DFT (r2SCAN) run on Au3Eu7 (space group P63mc) finished: E_above_hull = 7 meV per atom, cohesive energy = 3.13 eV per atom, DOS at EF = 1.09 per eV per atom, unrenormalized Sommerfeld coefficient γ0 = 25.6 mJ/(mol K²), calculated density = 8.34 g/cc, DFT+SOC formation energy = -0.587 eV per atom
DFT (r2SCAN) run on Ga2PdPt3 (space group Pmc21) finished: E_above_hull = 0.0 meV per atom, cohesive energy = 5.08 eV per atom, DOS at EF = 0.41 per eV per atom, unrenormalized Sommerfeld coefficient γ0 = 5.88 mJ/(mol K²), calculated density = 15.51 g/cc, DFT+SOC formation energy = -0.578 eV per atom
r2SCAN+U run on CaNiO3 (space group I4/mcm) finished: E_above_hull = 113 meV per atom, DOS at EF = 0.23 per eV per atom, unrenormalized Sommerfeld coefficient γ0 = 2.75 mJ/(mol K²), calculated density = 4.69 g/cc
DFT (r2SCAN) run on FeIr2 (space group P-3m1) finished: E_above_hull = 95 meV per atom, cohesive energy = 6.35 eV per atom, DOS at EF = 1.10 per eV per atom, unrenormalized Sommerfeld coefficient γ0 = 7.80 mJ/(mol K²), calculated density = 17.87 g/cc, DFT+SOC formation energy = -0.056 eV per atom
DFT (r2SCAN) run on Zr2AuSb3 (space group P-4m2) finished: E_above_hull = 21 meV per atom, cohesive energy = 4.36 eV per atom, DOS at EF = 0.49 per eV per atom, unrenormalized Sommerfeld coefficient γ0 = 6.90 mJ/(mol K²), calculated density = 8.91 g/cc, DFT+SOC formation energy = -0.619 eV per atom
DFT (r2SCAN) run on CoP4Ru (space group P2/m) finished: E_above_hull = 34 meV per atom, cohesive energy = 4.66 eV per atom, DOS at EF = 0.16 per eV per atom, unrenormalized Sommerfeld coefficient γ0 = 2.34 mJ/(mol K²), calculated density = 5.71 g/cc
r2SCAN+rVV10 run on 49.5Ta2O5·16.2La2O3·14.4Nb2O5·19.8HfO2 glass (remark: a learned potential made the glass) finished: phonon contribution to the entropy at 300 K = 2.53 k_B per atom, phonon zero-point energy = 68.8 meV per atom
PBEsol+DMFT run on WNb2O6 (space group C2), on the lattice of WTi2O6 finished: Sommerfeld coefficient = 20.295 mJ/(mol K²)
DFT (r2SCAN) run on LiN2U (space group I41/amd) finished: constant-volume heat capacity at 50 K = 11.2 J/(mol K), constant-volume heat capacity at 100 K = 32.8 J/(mol K), constant-volume heat capacity at 200 K = 66.0 J/(mol K), constant-volume heat capacity at 298 K = 80.8 J/(mol K), constant-volume heat capacity at 600 K = 94.4 J/(mol K), constant-volume heat capacity at 1000 K = 97.6 J/(mol K)
PET-OMAD-S (machine-learned potential) run on SSe2Sr3 (space group Immm) finished: frequency of the lowest Γ-point optical mode (negative values denote imaginary frequencies) = 88.14 cm-1, average linear CTE at 300 K = 13.71 ppm/K, Grüneisen constant γ at 300 K = 1.421, Cp(300 K) = 147.12 J/(mol K), S_298.15 = 234.96 J/(mol K)
DFT (r2SCAN) run on SrAg2InSn (space group Imm2) finished: E_above_hull = 39 meV per atom, cohesive energy = 2.99 eV per atom, DOS at EF = 0.40 per eV per atom, unrenormalized Sommerfeld coefficient γ0 = 4.75 mJ/(mol K²), calculated density = 6.96 g/cc, DFT+SOC formation energy = -0.355 eV per atom
DFT (PBEsol) run on MgTe (space group R3m) finished: frequency of the lowest Γ-point optical mode (negative values denote imaginary frequencies) = 33.18 cm-1, average linear CTE at 300 K = 4.122 ppm/K, Grüneisen constant γ at 300 K = 0.386, Cp(300 K) = 47.06 J/(mol K), S_298.15 = 77.24 J/(mol K) [experimental value: MgTe (phase not stated): standard entropy = 74.5 J/(mol K) (298 K)]
DFT (r2SCAN) run on Al2P4Sr3 (space group C2/c) finished: vibrational entropy at 50 K = 25.2 J/(mol K), vibrational entropy at 100 K = 83.7 J/(mol K), vibrational entropy at 200 K = 189.0 J/(mol K), vibrational entropy at 298 K = 266.4 J/(mol K), vibrational entropy at 600 K = 414.9 J/(mol K), vibrational entropy at 1000 K = 527.4 J/(mol K)
r2SCAN, quasi-harmonic to first order, at constant pressure, with the electrons' part, if any run on Ir2Ru (space group P-3m1) finished: r2SCAN isobaric heat capacity at 300 K = 74.1 J/(mol K)
r2SCAN+rVV10 run on amorphous Al61Si39 oxide (remark: a learned potential made the glass) finished: phonon contribution to the entropy at 300 K = 1.64 k_B per atom, phonon zero-point energy = 96.7 meV per atom
DFT (r2SCAN) run on Y6P2NS3 (space group C2/m) finished: E_above_hull = 55 meV per atom, cohesive energy = 5.84 eV per atom, DOS at EF = 0.30 per eV per atom, unrenormalized Sommerfeld coefficient γ0 = 8.5 mJ/(mol K²), calculated density = 4.71 g/cc
r2SCAN+U run on Ga2MnO8W (space group Cmmm) finished: vibrational entropy at 50 K = 11 J/(mol K), vibrational entropy at 100 K = 43 J/(mol K), vibrational entropy at 200 K = 125 J/(mol K), vibrational entropy at 298 K = 202 J/(mol K), vibrational entropy at 600 K = 376 J/(mol K), vibrational entropy at 1000 K = 520 J/(mol K)
DFT (r2SCAN) run on Ga8SnZn2 (space group Cmmm) finished: E_above_hull = 124 meV per atom, cohesive energy = 2.51 eV per atom, DOS at EF = 0.36 per eV per atom, unrenormalized Sommerfeld coefficient γ0 = 9.5 mJ/(mol K²), calculated density = 6.05 g/cc, DFT+SOC formation energy = 0.125 eV per atom
DFT (r2SCAN) run on FMnSbSr (space group P4/nmm) finished: vibrational entropy at 50 K = 16.8 J/(mol K), vibrational entropy at 100 K = 50.8 J/(mol K), vibrational entropy at 200 K = 105.6 J/(mol K), vibrational entropy at 298 K = 142.4 J/(mol K), vibrational entropy at 600 K = 210.0 J/(mol K), vibrational entropy at 1000 K = 260.8 J/(mol K)
DFT (r2SCAN) run on La6O12Ta (space group R-3) finished: constant-volume heat capacity at 50 K = 89 J/(mol K), constant-volume heat capacity at 100 K = 209 J/(mol K), constant-volume heat capacity at 200 K = 350 J/(mol K), constant-volume heat capacity at 298 K = 407 J/(mol K), constant-volume heat capacity at 600 K = 454 J/(mol K), constant-volume heat capacity at 1000 K = 467 J/(mol K)
PBEsol+DMFT run on B2CLaRh2 (space group I4/mmm) finished: Sommerfeld coefficient = 4.686 mJ/(mol K²)
r2SCAN+U run on YMnGeO5 (space group P-1) finished: vibrational entropy at 50 K = 8.0 J/(mol K), vibrational entropy at 100 K = 33.6 J/(mol K), vibrational entropy at 200 K = 95.2 J/(mol K), vibrational entropy at 298 K = 148.8 J/(mol K), vibrational entropy at 600 K = 266.4 J/(mol K), vibrational entropy at 1000 K = 363.2 J/(mol K)
PBEsol+DMFT run on C4Hf3Ti (space group I4/mmm) finished: Sommerfeld coefficient = 2.800 mJ/(mol K²)
DFT (r2SCAN) run on MnV3 (space group Cmcm) finished: E_above_hull = 50 meV per atom, cohesive energy = 4.37 eV per atom, DOS at EF = 0.91 per eV per atom, unrenormalized Sommerfeld coefficient γ0 = 8.56 mJ/(mol K²), calculated density = 6.69 g/cc
DFT (r2SCAN) run on Cu2RhSn (space group P4/mmm) finished: E_above_hull = 98 meV per atom, cohesive energy = 4.27 eV per atom, DOS at EF = 0.56 per eV per atom, unrenormalized Sommerfeld coefficient γ0 = 5.32 mJ/(mol K²), calculated density = 10.16 g/cc, DFT+SOC formation energy = -0.144 eV per atom
PBEsol+DMFT run on CoNi3 (space group P-6m2) finished: Sommerfeld coefficient = 70.48 mJ/(mol K²)
r2SCAN+rVV10, harmonic, at constant volume run on fluorite-type CuAl2 (space group Fm-3m) finished: isochoric heat capacity at 298 K from r2SCAN harmonic lattice dynamics = 66.9 J/(mol K) [experimental value: CuAl2 (I4/mcm): heat capacity = 73.56 J/(mol K) (290 to 373 K, mean over 17-100 C)]
DFT (r2SCAN) run on La3N6V2 (space group I4/mmm) finished: volume V at T = 300 K = 13.98 Å3/atom, theoretical density at a temperature of 300 K = 6.51 g/cc, static-lattice bulk modulus = 163 GPa, K(T = 0 K) = 159 GPa, K(T = 300 K) = 155 GPa, isobaric heat capacity at 300 K = 224 J/(mol K) [experimental value: volume = 14.01 Å³/atom (diffraction)]
r2SCAN+rVV10 run on La6Si2BiTe3 (space group C2/m) finished: E_above_hull = 14 meV per atom, cohesive energy = 5.21 eV per atom, DOS at EF = 0.24 per eV per atom, unrenormalized Sommerfeld coefficient γ0 = 6.8 mJ/(mol K²), calculated density = 6.15 g/cc, DFT+SOC formation energy = -1.451 eV per atom
DFT (r2SCAN) run on Ge6La2Rh (space group P-3m1) finished: E_above_hull = 103 meV per atom, cohesive energy = 4.66 eV per atom, DOS at EF = 0.30 per eV per atom, unrenormalized Sommerfeld coefficient γ0 = 6.30 mJ/(mol K²), calculated density = 7.49 g/cc
DFT (r2SCAN) run on AgMnPSr (space group P4/nmm) finished: E_above_hull = 67 meV per atom, cohesive energy = 3.50 eV per atom, DOS at EF = 0.36 per eV per atom, unrenormalized Sommerfeld coefficient γ0 = 3.36 mJ/(mol K²), calculated density = 5.30 g/cc
r2SCAN+rVV10 run on Ag2CuSSe3Sn (space group Cm) finished: E_above_hull = 48 meV per atom, cohesive energy = 3.39 eV per atom, DOS at EF = 0.57 per eV per atom, unrenormalized Sommerfeld coefficient γ0 = 10.64 mJ/(mol K²), calculated density = 5.75 g/cc, DFT+SOC formation energy = -0.248 eV per atom